First-principles data

- L21 GeRu2V: r2SCAN meta-GGA average atomic basin volume of ruthenium from Bader analysis 16.0 Å3, average atomic basin volume of vanadium from Bader analysis 9.0 Å3, average atomic basin volume of germanium from Bader analysis 12.5 Å3
- BaRaSr4S6 in C2/m: HSE06 hybrid DFT computed energy band gap 3.27 eV
- Mn4Pd7Pt in #2: r2SCAN meta-GGA net magnetic moment μ 0.00 μB per atom
- CrN3Nb2 in #189: r2SCAN meta-GGA formation energy per atom -1.10 eV per atom
- Zr2Be2In in P-3m1: r2SCAN meta-GGA formation energy per atom 0.20 eV per atom
- Mn2Br3Cl in C2/m: HSE06 hybrid DFT computed energy band gap 4.13 eV
- CuNi3 in #166: r2SCAN meta-GGA formation energy per atom 0.12 eV per atom
- Ag2Ca3In7 in #166: r2SCAN meta-GGA Re εr at 633 nm wavelength -12, absorptive part ε2 of the complex permittivity for 633 nm light 20
- Hf2Zr3N4 in P-3m1, (10-13) surface: r2SCAN meta-GGA energy of hydrogen adsorption with the regularized-restored SCAN (r²SCAN) functional -1.53 eV
- TlSe-type InSe2Tl, temperature: 300: Boltzmann equation in r2SCAN average relative linewidth ⟨Γ/ω⟩ at 300 K from the r2SCAN phonon Boltzmann equation 13.76 %
- Al3Gd in #166: r2SCAN meta-GGA Al–Al nearest-neighbor distance 2.71 Å, Gd–Al nearest-neighbor distance 3.03 Å
- MgZnSe2 in Pna21: r2SCAN+rVV10 c-axis electron effective mass 0.17 m₀, effective electron mass in the b direction 0.19 m₀, electron effective mass along a 0.19 m₀
- cubic O3SrTi: HSE06 hybrid DFT computed energy band gap 3.36 eV; vs experiment: band gap 3.3 eV (perovskite)
- AlRh7 in #225: WC formation energy per atom -0.27 eV per atom
- InIrSr2 in #38: r2SCAN meta-GGA principal EFG component Vzz at the In site 15.9 ×10²¹ V/m², In quadrupolar asymmetry parameter ηQ 0.24, magnitude of e²qQ/h at the In site 297 MHz, highest In NQR frequency 49.2 MHz
- Cu2MgSnTe4 in #121, valence-band holes: r2SCAN with spin–orbit coupling (remark: The undoped crystal's own electrons and holes change the coefficient by 10 μV/K or more up to 10¹⁹ per cm³ at 600 K and up to 10²⁰ at 900 K, and the second set's often at heavier doping and lower temperature too. Those values, of which some even have their sign reversed, hang on the gap, and on giving electrons and holes the same relaxation time. r2SCAN usually makes a gap too narrow. HSE06 gives these bands a gap of 0.75 eV) S (600 K, doping 1e+18 cm⁻³) -14 μV K⁻¹, S (600 K, doping 1e+19 cm⁻³) 269 μV K⁻¹, S (600 K, doping 1e+20 cm⁻³) 175 μV K⁻¹, S (600 K, doping 1e+21 cm⁻³) 71 μV K⁻¹